Computed values

Compound & Symmetry & Case & Method & net magnetic moment μ [μ_B/atom] & expt. \\
\hline
Ti-Co-Pt compound TiCo$_{2}$Pt & P4/mmm & ε$_{biax}$ = -2.25% in the (001) plane, all other strains zero & PBEsol+SOC & 0.42 & - \\
cobalt vanadium fluoride (CoV$_{2}$F$_{9}$) & C2 & - & r2SCAN+U & 0.50 & - \\
Heusler MnCo2Si & Fm-3m & +2.4% biaxial strain in the (001) plane, other dimensions held & LDA & 1.25 & unstrained MnCo2Si (L2_1 full Heusler, Fm-3m): saturation moment per atom 1.248 μB (100 K, SQUID magnetometry) \\
cesium tin telluride (Cs$_{10}$Sn$_{4}$Te$_{3}$) & I$\bar{4}$2m & - & r2SCAN+rVV10 & 0.00 & - \\
manganese nickel oxide (MnNiO$_{2}$) & Cmmm & constrained to the MgNiO$_{2}$ lattice & optB88-vdW & 1.08 & - \\
vanadium(IV) sulfide & Pa$\bar{3}$ & - & rev-vdW-DF2 & 1.00 & - \\
potassium uranium nitride (K$_{2}$U$_{3}$N$_{6}$) & C2/m & - & r2SCAN & 0.00 & - \\
iridium tantalum oxide (IrTaO$_{5}$) & P2/c & - & r2SCAN+rVV10 & 0.00 & - \\
Hf-Nb-Ru-Co compound Hf$_{3}$NbRu$_{3}$Co & Amm2 & - & PBEsol & 0.17 & - \\
carborundum & R$\bar{3}$m & - & r2SCAN & 0.00 & - \\
Y2Ta4Al3C3 & C2/c & - & r2SCAN & 0.06 & - \\
Ca6Ta7N14 & P-1 & - & r2SCAN & 0.00 & - \\
Zn$_{2}$GeSiN$_{4}$ & Pmn2$_{1}$ & - & r2SCAN & 0.00 & - \\
MnO & R3m & - & PBEsol+SOC & 0.00 & - \\
Ta-Co-Zn compound TaCoZn$_{2}$ & P4mm & - & r2SCAN & 0.00 & - \\
copper magnesium bromide (CuMgBr$_{4}$) & C2/m & - & r2SCAN+rVV10 & 0.00 & - \\